[r2SCAN+U] orthorhombic YMnAlO₅ (Pbam, no. 55), T/K = 600: lattice contribution to the thermal conductivity parallel to a = 5.6 W/(m K), κ_ph ∥ b = 7.9 W/(m K), c-axis lattice thermal conductivity = 7.8 W/(m K)
[r2SCAN+rVV10] matlockite-type CaHBr, T/K = 600: lattice thermal conductivity κ_L = 2.0 W/(m K), monoisotopic lattice thermal conductivity = 2.0 W/(m K), lattice thermal conductivity of a polycrystal with 100 nm grains = 1.7 W/(m K), lattice thermal diffusivity α_L = 1.1 mm²/s, heat capacity at constant volume (C_v) = 1.89 MJ/(m³ K), heat-capacity-weighted anharmonic linewidth-to-frequency ratio in percent = 6.4
[r²SCAN] rhombohedral Ca₂Rh₃Au (R3̄m, no. 166): calcium 3d density of states at the Fermi energy per eV per calcium atom = 0.099, rhodium 4d density of states at the Fermi energy per eV per rhodium atom = 0.95, gold 5d density of states at the Fermi energy per eV per gold atom = 0.14
[r2SCAN+U] PtTiF4 (P-1): ΔE_f = -2.90 eV per atom
[r2SCAN+rVV10] Ca4Te2SeS (P2/m): √⟨u_a²⟩ of Se at 298 K = 0.092 Å, rms vibrational amplitude of Se in the b direction at 298 K = 0.091 Å, 298 K rms displacement ⟨u_c²⟩^(1/2) of selenium atoms = 0.093 Å, √⟨u_a²⟩ of S at 298 K = 0.096 Å, rms vibrational amplitude of S in the b direction at 298 K = 0.096 Å, 298 K rms displacement ⟨u_c²⟩^(1/2) of sulfur atoms = 0.096 Å
[r2SCAN+U] tetragonal CH₃CeO₇S (P4₃, no. 78): K/G = 1.54, longitudinal elastic wave velocity (v_l) = 4.36 km/s, speed of sound (transverse waves) = 2.57 km/s, average speed of sound = 2.85 km/s, Debye temperature = 381 K, glass limit of κ_lat = 1.1 W/(m K)
[r2SCAN+rVV10 with HSE06 band edges] GeH/Mo₀.₇₅W₀.₂₅Te₂ bilayer: conduction band step from Mo₀.₇₅W₀.₂₅Te₂ to GeH = 0.501 eV
[r2SCAN+U] orthorhombic MgVO₃ (Pnma, no. 62): maximum magnetic moment on an individual atom = 0.78 μ_B, spontaneous magnetization = 0.00 T, energy gain of the FM state over the most stable alternative spin configuration = -13 meV per magnetic atom
[optB86b-vdW] β-HfB₂O₅: lattice parameter a = 4.390 Å, b = 6.927 Å, c = 8.994 Å, ∠(a, c) = 90.76 °; vs experiment: a = 4.385, b = 6.906, c = 8.976 Å (X-ray diffraction, on the paper's own axes)
[r²SCAN] cubic Ac₄Be₃O₉ (I2₁3, no. 199): theoretical E_gap = 4.37 eV
[r2SCAN with HSE06 band edges] tetragonal Ta₄Co₅As₅ (I4̄, no. 82), Se_As defect, growth environment most conducive to this defect, lattice site 2c (0, 0.5, 0.25): charge-state +1 formation energy (E_F at the VB maximum) = -0.52 eV, charge-state 0 formation energy (E_F at the VB maximum) = 1.32 eV
[HSE] tetragonal LaYAgMg (P4mm, no. 99): D(E) averaged from about 0.2 eV below to about 0.2 eV above E_F = 0.686 states/eV per atom, ⟨v_F⟩ = 3.620 10⁵ m/s